NaBeSb (space group P-6m2); HSE; computed smallest direct gap: 1.99 eV
K2SeS2 (space group Cmc2_1, No. 36); an optimally tuned hybrid (PBE-based); tuned short-range Hartree–Fock exchange fraction: 34.1 %; spread of the Wannier function used for tuning: 3.85 Å²
rock-salt ZnO (space group Fm-3m); rSCAN; average volume per atom: 10 Å³ per atom [lab value: ZnO (P63mc): volume = 11.90 Å³/atom (298 K, diffraction)]
cesium copper magnesium telluride CsCuMgTe2 (space group P2/m, No. 10); r²SCAN+rVV10; ΔEf: -0.9 eV atom⁻¹
Li-Pt-Ga compound Li2PtGa (space group F-43m, No. 216); r²SCAN; average volume per atom: 14 Å³ per atom [lab value: volume = 13.97 Å³/atom (diffraction)]
lithium gold sulfide LiAuS (space group Cmcm, No. 63); r²SCAN+rVV10; ΔEf: -0.7 eV atom⁻¹
Ba-Bi compound BaBi (space group Pm-3m, No. 221); r²SCAN+rVV10; net magnetization: 0.0 μB per atom
mercury vanadium oxide HgV2O6 (space group C2/m, No. 12); G0W0 with spin-orbit coupling; computed energy gap: 3.4 eV
HgAl2O4 (space group P212121); r²SCAN; computed smallest direct gap: 2.21 eV
KMg(CO3)F (space group P-6c2, No. 188); HSE; computed energy gap: 6.9 eV
potassium palladium sulfide K2Pd3S4 (space group Fddd, No. 70); GGA-PBE; mass per unit volume: 3.97 g/cm3; E_hull (compound itself excluded from the hull): -53 meV per atom; E_coh per atom: 3.53 eV atom⁻¹
LuPaRh2 (space group Amm2); r²SCAN; average volume per atom: 20 Å³ per atom
Nb3Co3Sb4 (space group I-43d); r²SCAN+rVV10; ΔEf: -0.1 eV atom⁻¹
hcp Ag (space group P63/mmc); GGA-PBEsol; average DOS within approximately ±0.2 eV of the Fermi level: 0.278 states/eV per atom; avg. Fermi velocity vF: 12.92 10⁵ m/s; shear modulus (VRH average): 35.21 GPa; Hill-averaged Young's modulus: 96.14 GPa; C11: 175.7 GPa; C12: 106.8 GPa [lab value: Ag (Fm-3m): shear modulus = 28 GPa (approximate), Young's modulus = 83 GPa (bulk reference value)]
InAlSiO4 (space group Pna2_1, No. 33); r²SCAN; computed energy gap: 2.8 eV
sulvanite-type Cu3TaTe4; r²SCAN; mass per unit volume: 6.89 g/cm3; E_hull (compound itself excluded from the hull): -93 meV per atom